LiCrS₂ (space group #141)
functional: DFT (PBE)
ΔHf: -0.9 eV atom⁻¹

Ni₂MnGa (space group #12)
functional: DFT (r2SCAN)
ΔHf: -0.4 eV atom⁻¹
experiment: Ni2MnGa (Fm-3m): formation enthalpy = -119 kJ/mol (by high-temperature direct reaction calorimetry)

Y₃Al (space group #221)
functional: r²SCAN+rVV10
ΔHf: -0.2 eV atom⁻¹

Sc2PtCdZn2 (space group Amm2)
functional: PET-OMAD-S (machine-learned potential)
ΔHf: -0.6 eV atom⁻¹

HfIrZn (space group Cmcm)
functional: DFT (r2SCAN)
ΔHf: -0.8 eV atom⁻¹

RaBa₂Br₆ (space group #139)
functional: r²SCAN+rVV10
ΔHf: -2.5 eV atom⁻¹

SrCa₂CdO₄ (space group #65)
functional: DFT (r2SCAN)
ΔHf: -2.6 eV atom⁻¹

K₂ReI₆ (space group #225)
functional: DFT (r2SCAN)
ΔHf: -0.8 eV atom⁻¹

half-Heusler TiRhSb
functional: DFT (PBEsol)
ΔHf: -0.8 eV atom⁻¹

ZnIn₄SnN₆ (space group #8)
functional: optB88-vdW
ΔHf: 0.0 eV atom⁻¹

NbAlB (space group #63)
functional: DFT (PBE)
ΔHf: -0.5 eV atom⁻¹

LiInW₂O₈ (space group #15)
functional: DFT (r2SCAN)
ΔHf: -2.3 eV atom⁻¹

Ti3MoSn2B4 (space group P-6m2)
functional: DFT (PBE)
ΔHf: -0.6 eV atom⁻¹

BiPO₄ (space group #125)
functional: DFT (r2SCAN)
ΔHf: -2.0 eV atom⁻¹
experiment: BiPO4 (monoclinic, P21/c): formation enthalpy = -1173 kJ/mol, or -2.026 eV/atom

CsPaF6 (space group Cmme)
functional: DFT (PBEsol)
ΔHf: -3.6 eV atom⁻¹

LiCaZr₂F₁₁ (space group #12)
functional: DFT (r2SCAN)
ΔHf: -4.0 eV atom⁻¹